Simulation summary

According to r²SCAN+D3(BJ), Sc₂GeI₂ (space group R3̄m, No. 166) (on the lattice of Sc2GeAt2) has a mean nearest-neighbor separation of 2.853 Å and an average I-site bond length (3 nearest neighbors) of 3.009 Å. According to r²SCAN, KTlPb (space group P4/nmm, No. 129) has a formation energy from the elements of -0.23 eV/atom. According to r²SCAN+rVV10, KLaS₂ (space group R3̄m, No. 166) has a potassium phonon band centre of 122 cm^-1, a lanthanum phonon band centre of 113 cm^-1 and a sulfur phonon band centre of 199 cm^-1. At the r²SCAN+rVV10 level, CsPbNbS₄ (space group P2₁/m, No. 11) shows an E_hull of 25 meV atom⁻¹, an atomisation energy per atom of 4.40 eV/atom, a D_calc of 4.31 g/cm^3 and an E_form (SOC) of -1.081 eV/atom. According to HSE, CdZnGe2P4 (space group I-4) has a HSE06 minimum same-k energy spacing from the lowest conduction band to the next near the conduction band minimum (up to 5 eV) of 0.22 eV. At the r²SCAN+rVV10 level, NaAgNpSe3 (space group Cmcm) shows a V/N of 25.0 Å^3/atom. At the HSE06 with spin–orbit coupling level, valence-band holes in CdC₆O₄Cl₂·3H₂O (space group C2/c, No. 15) (remark: The holes are so heavy that they may hop rather than move in bands, which the calculation assumes) shows a thermoelectric power at 900 K and a carrier density of 1e+18 cm⁻³ of 766 μV K⁻¹, a thermoelectric power at 900 K and a carrier density of 1e+19 cm⁻³ of 568 μV K⁻¹, a thermoelectric power at 900 K and a carrier density of 1e+20 cm⁻³ of 369 μV K⁻¹ and a thermoelectric power at 900 K and a carrier density of 1e+21 cm⁻³ of 165 μV K⁻¹. According to r²SCAN, Ag3SbS4 (space group Pmn21) has a bulk-to-shear modulus ratio of 4.31, a longitudinal elastic wave velocity (v_l) of 3.68 km/s, a speed of sound (transverse waves) of 1.55 km/s, an average sound speed v_avg of 1.75 km/s, a Debye characteristic temperature of 180 K and a minimum phonon thermal conductivity of 0.45 W/m·K. According to GGA-PBEsol, Ag2Te2Se (space group C2/m) (+1.2% shear strain between [100] and [010]) has a lowest Γ-point phonon frequency excluding acoustic modes (imaginary reported as negative) of 45.29 cm^-1. According to rVV10, Sb2SSeTe (space group Cm) has a D(E) averaged from about 0.4 eV below to about 0.4 eV above E_F of 0.098 states/eV per atom. According to r²SCAN, AlTaO₄ (space group Cmmm, No. 65) has a V/N of 10.3 Å^3/atom. Measurements on AlTaO4 (C2/m) find a volume of 11.73 Å³/atom (diffraction). At the r²SCAN level, Sc₃Al₂B₂ (space group Cmmm, No. 65) shows a formation energy from the elements of -0.64 eV/atom. According to MACE-MPA-0 (machine-learned potential), Ti₂SiWC₄ (space group P3m1, No. 156) has a bulk modulus B_0 of 179 GPa. At the MACE-MPA-0 (machine-learned potential) level, BaBi₂Al₂O₇ (space group R32, No. 155) (+0.75% biaxial strain in the (0001) plane) shows a lowest Γ-point phonon frequency excluding acoustic modes (imaginary reported as negative) of -47.42 cm^-1. At the r²SCAN level, Rh₂InSn (space group P4/mmm, No. 123) shows a Re(ε) at 633 nm of 3.3 and an ε″(633 nm) of 17. At the r²SCAN+rVV10 level, Ba2NiIn (space group Cm) shows a nearest-neighbour Ni–In distance of 2.61 Å and a nearest-neighbour Ba–Ni distance of 3.21 Å. According to r²SCAN, Cr₂Ir (space group Cmcm, No. 63) (+3% biaxial strain in the (001) plane) has a maximum distance from Cr to its first-shell neighbors of 2.984 Å and a strain perpendicular to the (001) plane of -2.578 %. At the GGA-PBEsol level, Ca₂AlSbO₆ (space group C2/m, No. 12) shows a lowest Γ-point phonon frequency excluding acoustic modes (imaginary reported as negative) of 83.00 cm^-1, a ⟨ε_∞⟩ of 3.981 and an orientationally averaged refractive index in the long-wavelength limit of 1.995. According to r²SCAN+U, Bi₂Fe₄O₉ (space group Pbam, No. 55) (at 300 K) has a median MFP of heat-carrying phonons of 73 nm, a thermal-conductivity-weighted median phonon group velocity of 2.3 km/s and a median phonon lifetime (heat-carrying modes) of 32 ps. At the r²SCAN level, ordered BaMg₀.₈Zn₀.₂ (space group P4/mmm, No. 123) shows a formation energy from the elements of -0.07 eV/atom. At the optB86b-vdW level, calcite-type MgCO₃ shows a bulk modulus B_0 of 111 GPa. In experiments on it, the bulk modulus is 108 GPa (calcite-type rhombohedral, 300 K, powder XRD in diamond-anvil cell). At the r²SCAN+U level, ZnMn₂GaO₆ (space group P1, No. 1) shows a Curie temp. of 124 K, a magnetic ordering temperature in the mean-field approximation of 172 K, a Weiss temperature θ_W of 167 K, a spin-wave bandwidth of 49 meV, a spin-wave stiffness of 57 meV Å² and a magnetic exchange stiffness (A_ex) of 1.6 pJ/m. At the PET-OMAD-S (machine-learned potential) level, ZrScRh₁₀ (space group C2/m, No. 12) shows a lowest Γ-point phonon frequency excluding acoustic modes (imaginary reported as negative) of 92.01 cm^-1. At the rigid-ion Morse (force field) level, Sr₃Ti₂ZrO₉ (space group P3̄m1, No. 164) shows a lowest Γ-point phonon frequency excluding acoustic modes (imaginary reported as negative) of 109.0 cm^-1. At the r²SCAN+rVV10 level, Ba₂NiBiN (space group P4/mmm, No. 123) shows a perceptual lightness L* of 69, a CIELAB red-green coordinate a* of 6, a b* (CIELAB color) of 3 and a chroma (C*_ab) of 6. According to r²SCAN, TbCuAl (space group P-62m) has a stiffness matrix element C11 of 135 GPa, a stiffness matrix element C12 of 53.8 GPa, a stiffness matrix element C13 of 74.1 GPa, a stiffness matrix element C33 of 120 GPa and a stiffness matrix element C44 of 63.8 GPa. At the rev-vdW-DF2 level, I₂Br (space group C2, No. 5) (+1% uniaxial strain along [100]) shows a calculated minimum vertical band gap of 1.422 eV. According to r²SCAN+rVV10, Y5AuSb2 (space group Pnma) has a magnetization of 0.065 T and an electron spin polarisation at ε_F of 1 %. According to r²SCAN+U, at the ground state's structure, Y₂BeAl₂O₇ (space group P4̄2₁m, No. 113) has an estimated E_C − E_5d(Ce³⁺) of 0.83 eV. According to r²SCAN+rVV10, Ba₂CaRh (space group Immm, No. 71) has a D_calc of 4.16 g/cm^3, an energy relative to competing phases of 25 meV atom⁻¹, an atomisation energy per atom of 3.33 eV/atom and a density of states at the Fermi energy of 0.67 per eV per atom. According to r²SCAN, YCoB₄ (space group I4/mmm, No. 139) has an imaginary dielectric function ε_2 (interband only) at 3 eV of 9.9 and an imaginary dielectric function ε_2 (interband only) at 5 eV of 7.6. According to r²SCAN, La₂Au₃Zn₅ (space group Ibam, No. 72) has an unscreened Drude plasma energy of 3.45 eV, a smallest principal Drude plasma energy ħω_p of 3.03 eV, a lowest plasmon energy ħω_pl of 11.48 eV, a plasmonic figure of merit −ε′/ε″ at 633 nm of 0.79, a solar energy absorption of an opaque layer of 31 % and a fraction of daylight transmitted by a 10-nm-thick film of 33 %.